Ti3AlO (Cmcm, orthorhombic) was studied in LDA (remark: doubtful: it includes the strain energy of another functional's geometry), where its ΔHf equals -1.48 eV per atom.
Within r2SCAN with spin–orbit coupling, Nb2O3 (C2/c) (remark: The undoped crystal's own electrons and holes change the coefficient by 10 μV/K or more up to 10²¹ per cm³ at 300 K, up to 10²¹ at 600 K and up to 10²¹ at 900 K, and the second set's often at heavier doping and lower temperature too. Those values, of which some even have their sign reversed, hang on the overlap, and on giving electrons and holes the same relaxation time. r2SCAN can close a real gap. HSE06 gives these bands no gap) is found to have a S (undoped, 300 K) of 2 μV/K, a S (undoped, 600 K) of 0 μV/K and a S (undoped, 900 K) of -1 μV/K.
When Sb2Te3 (R-3m) is measured, the volume is 31.24 Å³/atom (diffraction). rhombohedral antimony tritelluride (R-3m, rhombohedral) was studied in optB88-vdW, where its volume per atom equals 34.0 A^3/atom.
SrMg2Au4 (I4/mmm, tetragonal) was studied in r2SCAN, where its magnetic moment equals 0.00 μB/atom.
Ba3Ti3O6(BO3)2 (P-62m, hexagonal) was studied in r2SCAN (remark: has imaginary modes), where its softest phonon mode frequency (negative if unstable) equals -162 cm-1, its largest phonon frequency in the Brillouin zone equals 1376 cm-1 and its highest LO phonon frequency at Γ equals 1375 cm-1.
Experimentally, LiCaPO4 (P31c) has a volume of 11.63 Å³/atom (diffraction). Within r2SCAN, lithium calcium orthophosphate (P31c, trigonal) is found to have a volume per atom of 11.6 A^3/atom.
Zr on the Ba site (Zr_Ba) in BaZrN2 (P4/nmm, tetragonal) was studied in DD-RSH-CAM (remark: further charges may be stable), where its (2+/1+) thermodynamic transition level above the valence band edge equals 2.35 eV, its (2+/1+) thermodynamic transition level below the conduction band edge equals 0.02 eV, its (1+/0) thermodynamic transition level above the valence band edge equals 2.37 eV and its (1+/0) thermodynamic transition level below the conduction band edge equals 0.00 eV.
Within r2SCAN with HSE06 band edges, interstitial Ga in wurtzite GaN (P63mc) (remark: further charges may be stable) is found to have a luminescence band width at 300 K for capture of a hole by the defect with charge +2 of 0.53 eV.
Within HSE06 with spin–orbit coupling, holes in fluorite-type strontium dichloride is found to have a Seebeck coefficient S at T = 600 K and doping concentration 1e+18 cm⁻³ of 753 μV/K, a Seebeck coefficient S at T = 600 K and doping concentration 1e+19 cm⁻³ of 555 μV/K, a Seebeck coefficient S at T = 600 K and doping concentration 1e+20 cm⁻³ of 358 μV/K and a Seebeck coefficient S at T = 600 K and doping concentration 1e+21 cm⁻³ of 170 μV/K.
InNbS2 (P-6m2, hexagonal) was studied in r2SCAN, where its intensity reflection coefficient at 450 nm equals 51 %, its intensity reflection coefficient at 550 nm equals 42 %, its intensity reflection coefficient at 633 nm equals 37 % and its intensity reflection coefficient at 650 nm equals 38 %.
amorphous Si76Al24 oxynitride with 16% N was studied in r2SCAN (remark: a learned potential made the glass), where its εs equals 5.494.
Within r2SCAN, ZrSi2 on top of Si (110), with segregated Pt is found to have an interface energy E_int of 0.60 J/m^2.
Within r2SCAN, Hf6FePt2 (Amm2, orthorhombic) is found to have a Drude plasma frequency of 2.43 eV, a Fermi velocity vF (rms) of 2.20 ×10⁵ m/s, a product of resistivity and mean free path of 20.6 ×10⁻¹⁶ Ω m², a lowest Drude plasma frequency of 1.62 eV, a largest principal plasma frequency of 3.44 eV and an electrical resistivity times electron mean free path (ρ·λ) for transport along the best axis of 11.1 ×10⁻¹⁶ Ω m².
Within r2SCAN, Sc2Ni2Ge (C2/c, monoclinic) is found to have a C44 of 49.6 GPa, a C55 of 55.2 GPa, a C66 of 53.7 GPa, a C15 of -18.5 GPa, a C25 of 11.7 GPa and a C35 of -16.1 GPa.
SrCuSi (P6_3/mmc, hexagonal) was studied in PBEsol, where its lowest optical phonon frequency at Γ (imaginary shown as negative) equals 83.85 cm-1.
Within r2SCAN, a dilute N solute on O's site in SrRuO3 (Pnma) (remark: with a chemical potential of -1.98 eV for the replaced atom) is found to have a dissolution energy from the elemental solute of 0.67 eV.
SiC (110) [F-43m] on top of Sr2GeSe4 (010), coincidence cell 2 was studied in r2SCAN+rVV10, where its interfacial work of separation equals 0.846 J/m^2, its closest atomic contact across the interface equals 2.35 Å and its interface dipole equals 1.27 eV.
Within HSE06 with spin–orbit coupling, Ba9Ge4O (I4/m, tetragonal) is found to have a σ/τ (undoped, 300 K) of 0.00096 ×10¹⁸ per Ω m s, a σ/τ (undoped, 600 K) of 0.14 ×10¹⁸ per Ω m s and a σ/τ (undoped, 900 K) of 0.87 ×10¹⁸ per Ω m s.
Cu2B2SeS3 (C2, monoclinic) was studied in r2SCAN with HSE06 band edges, where its p-type limit of EF − EV equals -0.68 eV and its n-type doping limit below the CBM equals 1.70 eV.
La6Al2GeS14 (P3, trigonal) was studied in r2SCAN shifted to the HSE06 gap, where its static index of refraction (electronic only) equals 2.48, its optical dielectric constant equals 6.17, its real part of the complex refractive index at 589 nm equals 2.63, its static electronic birefringence equals 0.042, its 589 nm birefringence equals 0.047 and its Abbe number equals 14.
Ca2Hf7O16 (R-3) was studied in HSE06+BSE, where its lowest direct exciton binding energy equals 0.528 eV and its BSE refractive index at 589 nm equals 2.099.
Sr vacancy in Sr2ZnPdO5 (Cmc21) (site 4a at 0 0.1 0) was studied in r2SCAN with HSE06 band edges (remark: further charges may be stable), where its (2+/0) thermodynamic transition level above the valence band edge equals 0.15 eV, its (2+/0) thermodynamic transition level below the conduction band edge equals 1.76 eV, its (0/2-) thermodynamic transition level above the valence band edge equals 0.94 eV and its (0/2-) thermodynamic transition level below the conduction band edge equals 0.98 eV.
Within MACE-MPA-0+D3(BJ) (machine-learned potential), BeZn5S4Se2 (P3m1) is found to have a volume per atom of 19.6 A^3/atom.
Sc3NiC4 (Immm, orthorhombic) was studied in r2SCAN (remark: without LO-TO splitting), where its top zone-centre optical mode equals 1039 cm-1.
TlAg(CO3)2 (R-3, rhombohedral) was studied in r2SCAN, where its Tl-site Vzz equals 0.52 ×10²¹ V/m², its electric field gradient asymmetry η at the thallium nucleus equals 0.00, its Ag-site Vzz equals -3.89 ×10²¹ V/m², its electric field gradient asymmetry η at the silver nucleus equals 0.00, its C-site Vzz equals 2.77 ×10²¹ V/m² and its electric field gradient asymmetry η at the carbon nucleus equals 0.00.
a Cu3VTeS3(0001) slab (R3m, rhombohedral) (terminated by 3 Cu, with 3 S beneath, from the bulk band edges) was studied in HSE06, where its surface EA equals 4.58 eV.
Sc on In's site in Sc2In4O9 (P-3c1) (site 4d at 1/3 2/3 0.31, in the growth that favours it most) was studied in r2SCAN with HSE06 band edges, where its formation energy in the 0 charge state with the Fermi level at the valence band maximum equals -0.06 eV.
Within r2SCAN, Y3CoB7 (Cmcm, orthorhombic) is found to have a shortest B–B distance of 1.71 Å, a dNN(Co–B) of 2.25 Å and a dNN(Y–B) of 2.61 Å.
A Br atom occupying a B lattice site (Br_B) (site 1 of 2) in beta-molybdenum diboride (1-in-16 replacement) was studied in PBEsol, where its DOS within ~0.4 eV of EF equals 0.285 states/eV per atom.
Within r2SCAN, Sr2CaMg (P4mm) is found to have an average Bader volume of Sr of 38.7 Å3, an average Bader volume of Ca of 35.8 Å3 and an average Bader volume of Mg of 61.3 Å3.
Within r2SCAN, GaCr5Se8 (F-43m, cubic) (600 K) is found to have a size of cubic forces relative to harmonic forces in per cent for classical thermal motion of 26, a four-phonon scattering as a percentage of all scattering of heat-carrying phonons of 9 and a coherences' conductivity κC as a percentage of total lattice thermal conductivity of 5.
Within r2SCAN, Er2RhSi3 (P6_3/mmc, hexagonal) is found to have a ΔHf of -0.99 eV per atom.